First-principles data

| Compound | Symmetry | System | experimental value | Theory | Computed band gap E$_g$ [eV] |
|---|---|---|---|---|---|
| LiNbO3-type LiTaO$_3$ | - | - | band gap 4.53 eV (powder, diffuse reflectance) | DFT-r2SCAN | 4.23 |
| PbHgP2Se6 | P21 | - | - | r2SCANh | 2.36 |
| calcite CaCO3 | R-3c | - | - | HSE06@PBE | 7.22 |
| graphite (C) | P6$_3$/mmc | (0001)-plane biaxial strain: -0.5% | unstrained C (graphite, P63/mmc): band gap 0.0 eV (0 K) | DFT (LDA) | 0.00 |